hexagonal V$_{4}$ZnC$_{2}$As (P$\bar{6}$m2), +0.75% [11$\bar{2}$0] uniaxial strain
functional: hybrid DFT (HSE06)
V/N: 12 Å3/atom

NaLiSiB3 (P-3m1)
functional: r2SCAN+rVV10
V/N: 14 Å3/atom

orthorhombic AgCuZn$_{2}$ (Pmm2)
functional: DFT-PBEsol
V/N: 14 Å3/atom

trigonal CoMnWO$_{6}$ (P$\bar{3}$1c)
functional: r2SCAN+U
V/N: 11 Å3/atom

Hf5BN4 (I4/m), at 6 GPa
functional: vdW-DF3-opt1
V/N: 12 Å3/atom

wolframite-type FeVO4 (P2/c)
functional: DFT-PBEsol
V/N: 10 Å3/atom
experiment: FeVO4 (Cmcm): volume 11.86 Å³/atom (diffraction)

monoclinic C$_{10}$H$_{10}$Cl$_{2}$N$_{6}$O$_{2}$Zn (P2$_{1}$/m)
functional: r2SCAN+rVV10
V/N: 11 Å3/atom

Cd4ZnO5 (I4/m)
functional: r2SCAN+rVV10
V/N: 12 Å3/atom

tetragonal MgZr$_{3}$Ru$_{2}$ (P4/mmm)
functional: DFT (r2SCAN)
V/N: 19 Å3/atom

C18H22N2O10 (P-1)
functional: r2SCAN+rVV10
V/N: 9 Å3/atom

ZrCuPdAl (F-43m)
functional: r2SCAN+SOC
V/N: 16 Å3/atom

hexagonal hafnium diboride
functional: revPBE+D3
V/N: 10 Å3/atom
experiment: volume 9.90 Å³/atom (diffraction)